We ran HSE06 on orthorhombic ZnRh3Ta3Sb2 in Imm2 and found that its average volume per atom is 19 A^3/atom.
When tetragonal GaYN2 in P-4m2 (-1% (001) biaxial strain) is calculated with PBE0@PBE, the theoretical direct band gap is 3.689 eV.
We ran r2SCAN+rVV10 on trigonal In2SrTe2Cl2 in P3m1 and found that its average volume per atom is 34 A^3/atom.
We ran PBEsol+D3(BJ) on a Li-for-Na substitution in orthorhombic sodium tetrahydrogallate (NaGaH4) in Cmcm (1-in-6 replacement) and found that its theoretical largest energy gap near the Fermi level is 4.231 eV and its theoretical energy gap between occupied and unoccupied states is 4.231 eV.
We ran PET-MAD-S 1.6 (machine-learned potential) on tetragonal Nb3Ti in P4/mmm and found that its C44 is 9.97 GPa and its ν_H is 0.446.
When ilmenite sodium antimonate is calculated with r²SCAN, the net magnetization is 0.0 Bohr magnetons per atom.
When tetragonal Mn2NaSbTe in I41md is calculated with a study of an altermagnet's splitting in HSE06 (with r2SCAN+rVV10's k-mesh correction) (remark: from a coarse k-mesh), the mean AM spin splitting at the HSE06 level is 0.229 eV.
When cubic AlNi16Co6Lu6 in Fm-3m is calculated with r²SCAN, the maximum magnetic moment on an individual atom is 1.82 μB, the saturation magnetization is 0.39 T, the abs((N_↑ − N_↓)/(N_↑ + N_↓)) at E_F is 36 % and the min(E_non-FM) − E_FM is 32 meV per magnetic atom.
We ran r2SCAN+rVV10 on CuCl in Fm-3m and found that its net magnetization is 0.0 Bohr magnetons per atom.
When B2 nickel monoaluminide in Pm-3m (pressure: 7.5 GPa) is calculated with PET-OMAD-S (machine-learned potential), the longitudinal sound speed in the polycrystalline material is 6.734 km/s, the shear sound speed (polycrystalline) is 3.390 km/s and the θ_D from elastic constants is 505.3 K.
We ran PBE on a neutral Na vacancy in KNaSb2O6 in R3 (40-atom cell) and found that its theoretical largest energy gap near the Fermi level is 2.594 eV and its theoretical energy gap between occupied and unoccupied states is 0.000 eV.
In the lab, unstrained Sr3NSb (Pm-3m) shows a band gap of 1.15 eV (powder, diffuse reflectance). We ran LDA on antiperovskite Sr3NSb in Pm-3m (with the lattice vectors of Sr3NBi) and found that its theoretical direct band gap is 0.185 eV.
When ThPdAg in I4/mmm is calculated with PBE, the average volume per atom is 22 A^3/atom.
When a sheet of orthorhombic boron nitride (BN) in Fmm2 (3-layer stack) is calculated with LDA, the energy of cleavage is 0.3 J/m^2.
We ran r2SCAN with spin-orbit coupling on rhombohedral BiSbTeS2 in R3m and found that its spin splitting at the top of the valence band with the r2SCAN meta-GGA is 117 meV, its r2SCAN Rashba coefficient α_R at the valence band maximum is 1.23 eV Å, its uniaxial share of the spin texture around the valence band maximum, calculated with r2SCAN is 50 %, its overall single-axis fraction of the VBM spin texture (r2SCAN) is 50 % and its conduction-band-edge spin splitting calculated with r²SCAN is 455 meV.
When cubic CuLi3O2 in Pn-3m is calculated with rev-vdW-DF2, the ΔE_f is -1.4 eV/atom.
We ran r²SCAN on gold (Au) (pressure: 12 GPa) and found that its N(E) within ~0.2 eV of E_F is 0.260 states/eV per atom and its Fermi-surface average of v_F is 14.55 10⁵ m/s.
We ran PET-OMAD, anharmonic (SCPH), static frequency at 300 K (on a structure that the potential relaxed and DFT didn't) on tetragonal SnCdTl2Te4 in I-42m (temperature: 300) and found that its static frequency of the lowest-lying zone-centre optic mode at room temperature by SCPH with a machine-learning interatomic potential is 26 cm-1.
When tetragonal Pd2BaP2 in I4/mmm is calculated with PBEsol, the ΔE_f is -0.8 eV/atom.
In experiments on In2CaP2 (P63/mmc), the volume is 24.39 Å³/atom (90 K, diffraction). When hexagonal In2CaP2 in P63/mmc is calculated with r²SCAN, the average volume per atom is 25 A^3/atom.
In experiments on IrSbAs (phase not stated), the band gap is 0.4 eV (ceramic, approximate thermal gap, sintered sample, data up to 800 K, resistivity versus temperature). When monoclinic IrSbAs in P21/c is calculated with HSE06, the theoretical E_g is 1.3 eV.
When monoclinic GaCsO2 in C2/c is calculated with r²SCAN, the theoretical E_g is 3.7 eV.
We ran AM05 on tetragonal Ge3C in P-4m2 and found that its ΔE_f is 0.5 eV/atom.
When hexagonal TaC2 in P6/mmm (with the lattice vectors of TaB2) is calculated with WC, the N(E) within ~0.2 eV of E_F is 0.481 states/eV per atom and the Fermi-surface average of v_F is 7.925 10⁵ m/s.